Computed values

| Crystal | Space group | System | lab value | Theory | Result |
|---|---|---|---|---|---|
| RbNi₂S₂ | I4/mmm, no. 139 | - | - | r2SCAN meta-GGA | volume per atom 19.1 A^3/atom |
| TlBaLaCuO₅ | P4/nmm, no. 129 | double counting: following, kelvin: 600 | - | PBEsol+DMFT at 600 K | magnetic-ion PDOS normalized to the total DOS at the poorer DMFT gap edge (0 when the gap is absent or determined by a wide band) 0.0 % |
| TiNbMo₂ | Fm3̄m, no. 225 | - | - | r2SCAN meta-GGA | avg. Fermi velocity v_F 5.056 10⁵ m/s; isotropic shear modulus μ (Hill approximation) 34.88 GPa; polycrystalline Young's modulus (Hill) 98.90 GPa; second-order elastic constant C11 289.5 GPa; second-order elastic constant C12 156.1 GPa; second-order elastic constant C44 21.90 GPa |
| BaCoSi2O6 | Cmme | - | - | r2SCAN+U | calculated VBM–CBM gap 2.64 eV |
| Li₂AuAlAs₂ | Ibam, no. 72 | gap: HSE06, wavelength: 589, thickness: 500 | - | r2SCAN+rVV10 with independent particles and HSE06's gap, at long wavelengths | long-wavelength refractive index (IPA) 3.59; zero-frequency birefringence at the independent-particle level 0.765 |
| TlReO4 | C2/m | - | TlReO4 (P21/c): volume 18.22 Å³/atom (diffraction) | r2SCAN+rVV10 | volume per atom 17.1 A^3/atom |
| antiperovskite Sc₃InB | Pm3̄m, no. 221 | - | - | DFT (PBE) | min. optical phonon freq. at Γ (imag. as negative) 113.5 cm⁻¹ |
| CoHg₂ | P4/mmm, no. 123 | - | - | r2SCAN meta-GGA | volume per atom 20.1 A^3/atom |
| CaCrSiO5 | C2/c | transition: Curie | - | r2SCAN linear response | Weiss constant θ from linear-response J_ij 657 K |
| LaCuOS | P4/nmm | - | - | r2SCAN+rVV10 | lowest optical phonon frequency 67 cm⁻¹; highest Γ-point phonon frequency including LO–TO splitting 566 cm⁻¹; total width of the hyperbolic bands 253 cm⁻¹ |
| Na₂PbO₂ | I4/mmm, no. 139 | - | - | SevenNet-l3i5 (machine-learned potential) | volume per atom 16.3 A^3/atom |
| Y₂NiAs₂ | P6₃/mmc, no. 194 | - | - | r2SCAN meta-GGA | enthalpy of formation -1.42 eV atom⁻¹ |